Measured properties

Experiment gives SrErCuS3 (Cmcm, Z = 4, powder XRD) a unit-cell volume of 514 Å³.